crystal & space group & method & remark & result & measured \\
\hline
Ti2NbRu3 & P4/mmm, No. 123 & GGA-PBEsol & - & volume 14.5 Å^3/atom & - \\
Na3VO4 & I-42m & r2SCAN meta-GGA & - & density ρ 2.59 g/cm^3; cohesive energy 4.73 eV per atom & Na3VO4 (cubic): density 2.722 g/cm³ \\
C15 HfCo2 & - & GGA-PBEsol & doubtful: it includes the strain energy of another functional's geometry & formation enthalpy -0.39 eV per atom & formation enthalpy -118.2 kJ/mol (298 K, direct synthesis calorimetry) \\
pyrite-type MgSe2 & - & G₀W₀@r2SCAN & - & lowest direct r2SCAN+G0W0 bandgap 3.41 eV; energy of the minimum direct gap above E_g in r²SCAN-based G₀W₀ 0.16 eV & - \\
ZrSc3Ru4 & Im-3m, No. 229 & GGA-PBEsol & - & volume 16.1 Å^3/atom & - \\
zabuyelite (Li2CO3) & C2/c, No. 15 & GGA-PBEsol & - & static dielectric constant ε_0 5.4 & static permittivity 4.9 (291 K, at 200 kHz) \\
Si & I4/mcm, No. 140 & r2SCAN meta-GGA & - & calculated E_gap 0.85 eV & Si (diamond structure, Fd-3m): band gap 1.11 eV \\
Gd3O4I & I-4m2 & r2SCAN meta-GGA & - & formation enthalpy -3.34 eV per atom & - \\
orthorhombic CsH2AsO4 & - & r2SCAN+rVV10 & - & density ρ 3.67 g/cm^3; signed distance to the hull of all other phases (positive above) -18 meV/atom; cohesive energy 3.99 eV per atom & CsH2AsO4 (I-42d): density 3.53 g/cm³ (single crystal) \\
Zr3MnSb5 & P63/mcm & r2SCAN meta-GGA & - & density ρ 7.60 g/cm^3; signed distance to the hull of all other phases (positive above) 210 meV/atom; cohesive energy 4.09 eV per atom; DOS(E_F) 0.63 per eV per atom & - \\
La2YNbO7 & Ama2, No. 40 & GGA-PBEsol & doubtful: the cell and its end members may not have kept one structure & ΔE_mix vs. Cmcm La3NbO7 and Cmcm Y3NbO7 -13.91 meV/atom & - \\
Hf3Ta2Ir3 & Cmcm, No. 63 & r2SCAN meta-GGA & - & density ρ 16.10 g/cm^3; signed distance to the hull of all other phases (positive above) 155 meV/atom; cohesive energy 7.71 eV per atom; DOS(E_F) 0.73 per eV per atom & - \\
CaCoF4 & C2/c & r2SCAN+U & - & calculated minimum vertical gap between the valence and conduction bands 4.20 eV & - \\
ThAg2P2 & P-3m1, No. 164 & HSE06 hybrid DFT & - & calculated E_gap 1.40 eV & - \\
AlB2-type TaB2 & - & MACE-MPA-0 (machine-learned potential) & - & lowest zone-center optical phonon frequency (negative if imaginary) 386.8 1/cm & - \\
CaBr2O4 & C2/m, No. 12 & r2SCAN, of the electrons alone, at long wavelengths & - & n 2.027; linear birefringence 0.585 & - \\